formula & symmetry & case & functional & remark & result & measured \\
\hline
MgGeO3 ilmenite & - & biaxial ε∥ = -1.5%, (10-10) plane & ωB97X & - & calculated lowest direct bandgap 11.44 eV & unstrained MgGeO3 (Pbca): optical gap = 5.68 eV (polycrystal, 295 K, diffuse reflectance) \\
Ti4Pt3NiGe4 & Amm2, No. 38 & V_Ge⁰ defect (next to 4 Pt), periodic cell with 24 atoms & DFT-HSE06 & - & calculated widest DOS gap near the Fermi level EF 0.436 eV; calculated electronic gap between occupied and empty levels 0.131 eV & - \\
ordered Sr0.5Ca1.5Ge & Pmc2_1, No. 26 & - & HSE06 + SOC & - & Seebeck coefficient Sa of the undoped material at 600 K -690 μV K⁻¹; Seebeck coefficient Sa of the undoped material at 900 K -473 μV K⁻¹; intrinsic Seebeck coefficient along the b axis at 600 K -518 μV K⁻¹; intrinsic Seebeck coefficient along the b axis at 900 K -436 μV K⁻¹; Seebeck coefficient along c at zero doping and T = 600 K 442 μV K⁻¹; Seebeck coefficient along c at zero doping and T = 900 K 227 μV K⁻¹ & - \\
FeRuP4 & P2/m, No. 10 & - & DFT-r2SCAN & - & electron density-of-states effective mass 2.2 m_0; electron effective density of states (Nc) at 300 K 8.4e+19 cm⁻³; gap to the next-higher conduction band 0.51 eV; effective hole mass 0.75 m_0; valence band DOS mass 1.4 m_0; VB effective density of states at 300 K 4e+19 cm⁻³ & - \\
EuFe2Al8 & Pbam, No. 55 & - & DFT-r2SCAN & - & magnetization M 0.0 μB/atom & - \\
ordered Sn0.5Ge0.5Te & R3m, No. 160 & conduction-band electrons & HSE06 + SOC & - & peak thermoelectric power factor per relaxation time at 300 K 22 ×10¹⁰ W/(m K² s); peak thermoelectric power factor per relaxation time at 600 K 65 ×10¹⁰ W/(m K² s); peak thermoelectric power factor per relaxation time at 900 K 110 ×10¹⁰ W/(m K² s) & - \\
CaY2ZrN4 & P2/m & - & DFT-r2SCAN & - & Vzz at the Ca nucleus -1.23 ×10²¹ V/m²; η of the EFG at Ca 0.29; Ca quadrupolar coupling magnitude 1.22 MHz; highest nuclear quadrupole resonance frequency of calcium 0.258 MHz; Vzz at the Zr nucleus -7.28 ×10²¹ V/m²; η of the EFG at Zr 0.22 & - \\
Fe6Co3Ni & Amm2, No. 38 & - & DFT-r2SCAN & - & density of states N(E) averaged over approximately EF ± 0.4 eV 0.627 states/eV per atom; spin polarization around the Fermi energy -58.10 %; shear modulus (VRH average) 91.88 GPa; Young's modulus E in the Hill approximation 238.0 GPa; highest Γ-point phonon frequency of the simulation cell 323.6 cm^-1; highest spin magnetic moment among all atomic sites 2.929 μB & - \\
zinc-blende GaAs & - & N_As-Li_i pair & DFT-r2SCAN & the host may rearrange around N_As–Li_i(-1) & metastable (−/0) defect level above the top of the valence band 0.85 eV & - \\
cubic NaCl(100)/GaSe(0001) (P6_3/mmc) & - & - & r2SCAN+rVV10 with HSE06 band edges & - & band offset VBM(NaCl) − VBM(GaSe) -2.21 eV; band offset CBM(NaCl) − CBM(GaSe) 2.68 eV & - \\
Sr5ZnGa2 & I4/mcm & - & DFT-r2SCAN & - & NN Ga–Ga separation 2.47 Å; shortest Sr–Ga bond length 3.38 Å; shortest Sr–Zn bond length 3.54 Å & - \\
ZrCuGe(001) slab & Pnma, No. 62 & terminated by Cu over Ge & DFT-r2SCAN & - & displacement of surface copper atoms away from the middle of the slab -0.07 Å & - \\
Sc5Ni2Al4 & Pbam, No. 55 & - & DFT-r2SCAN & - & DOS at EF 0.60 per eV per atom & - \\
rock-salt NiO(100)/chalcopyrite MgGeP2(001) stack & - & - & r2SCAN+rVV10 & - & interfacial work of separation 1.07 J m⁻²; smallest cross-interface atomic separation 2.01 Å; dipole-induced potential shift at the interface -0.61 eV & - \\
chalcopyrite CuInTe2(110)/cubic PbTe(110) stack & - & - & r2SCAN+rVV10 & - & interfacial work of separation 0.73 J m⁻²; smallest cross-interface atomic separation 2.65 Å; dipole-induced potential shift at the interface 0.43 eV & - \\
Cu6TaVTe8 & P-4m2, No. 115 & biaxial ε∥ = +1%, (110) plane & DFT-HSE06 & - & calculated E_gap 1.5 eV & - \\
YbGa4 & C2/m, No. 12 & - & DFT-r2SCAN & - & imaginary part of the interband dielectric function at 0.5 eV 88; imaginary part of the interband dielectric function at 0.75 eV 66; imaginary part of the interband dielectric function at 1 eV 53; imaginary part of the interband dielectric function at 1.25 eV 41; imaginary part of the interband dielectric function at 1.5 eV 29; imaginary part of the interband dielectric function at 2 eV 28 & - \\
A-La2O3 & - & - & TM & - & calculated E_gap 3.7 eV & band gap = 6.0 eV (indirect, approximate) \\
C6H8CdN10O2 & Fdd2, No. 43 & - & r2SCAN + SOC & - & spin-orbit-induced spin splitting in the valence band 0.00 meV; spin-orbit-induced spin splitting in the conduction band 0.00 meV & - \\
amorphous Te0.64Ge0.14Sb0.14As0.08 & - & - & r2SCAN+rVV10 & a learned potential made the glass & high-frequency dielectric constant ε∞ 21.3; static relative permittivity 51.2 & - \\
Ac3ThBi4 & R-3m, No. 166 & - & r2SCAN with the coupling to phonons & - & γ (r2SCAN) 7.54 mJ/(mol K²) & - \\
hexagonal AlN(10-10)/tetragonal MnF2(100) & - & - & r2SCAN+rVV10 with HSE06 band edges & - & band offset VBM(AlN) − VBM(MnF2) 0.323 eV; band offset CBM(AlN) − CBM(MnF2) 1.15 eV & - \\
MgZn2Se3 & Cc & (33-1) surface, ending in MgZn2Se3 over MgZn2Se3 & DFT-r2SCAN & - & surface energy γ̄ (mean of top and bottom surfaces) 0.45 J m⁻²; directionally averaged mean tensile surface stress f 0.3 N/m & - \\
BaMg3(CO3)4 & R32, No. 155 & - & DFT-r2SCAN & - & Pugh's ratio B/G 2.36; compressional wave velocity 6.70 km/s; speed of sound (transverse waves) 3.48 km/s; Debye-averaged speed of sound 3.90 km/s; Debye temperature 523 K; glass limit of κ_lat 1.5 W/mK & - \\
AgW(PO4)2 & C2/m & - & r2SCAN+U & - & hole mass 2° off the ab-plane normal 2.6 m_0; effective mass of holes at 2° to the a-axis 9.8 m_0; hole effective mass along b 19 m_0 & - \\
SmFeC2 & Amm2, No. 38 & - & DFT-r2SCAN & - & plasma frequency 0.26 eV; square root of the mean-square Fermi velocity 1.50 ×10⁵ m/s; smallest intraband plasma frequency 0.17 eV; maximum plasma frequency 0.31 eV; resistivity–mean free path product along the best axis 937 ×10⁻¹⁶ Ω m² & - \\
CdSeO4·H2O & P2_1/c, No. 14 & 300 K & DFT-r2SCAN & - & force from third-order IFCs as % of that from second-order IFCs at classical thermal displacements 18 & - \\
Zr3Co8Al & P3m1 & - & DFT-r2SCAN & - & DOS at EF 0.78 per eV per atom & - \\
BaCu2F8 & C2 & - & DFT-r2SCAN & - & me* (3° from [100]) 3.7 m_0; electron effective mass at 3° from the normal to the ab plane 17 m_0 & - \\
TiSnPt2S8 & C2/m, No. 12 & uniaxial strain ε = +0.8% along [001] & DFT-r2SCAN & - & CBM effective mass 0.41 m_0 & - \\
BaCd2Ge2 & I4/mmm, No. 139 & - & DFT-r2SCAN & - & rms vibrational amplitude of barium along a single axis at T = 0 K 0.041 Å; rms vibrational amplitude of cadmium along a single axis at T = 0 K 0.045 Å; rms vibrational amplitude of germanium along a single axis at T = 0 K 0.046 Å & - \\
VPSe & Immm & +2.25% biaxial strain in the (001) plane, other dimensions held & DFT-r2SCAN & - & density of states N(E) averaged over approximately EF ± 0.2 eV 0.348 states/eV per atom; spin polarization around the Fermi energy 59.93 %; highest spin magnetic moment among all atomic sites 0.998 μB; energy relative to the unstrained structure 12.06 meV atom⁻¹; average of the two in-plane principal stresses (tension taken as positive) 5.487 GPa & - \\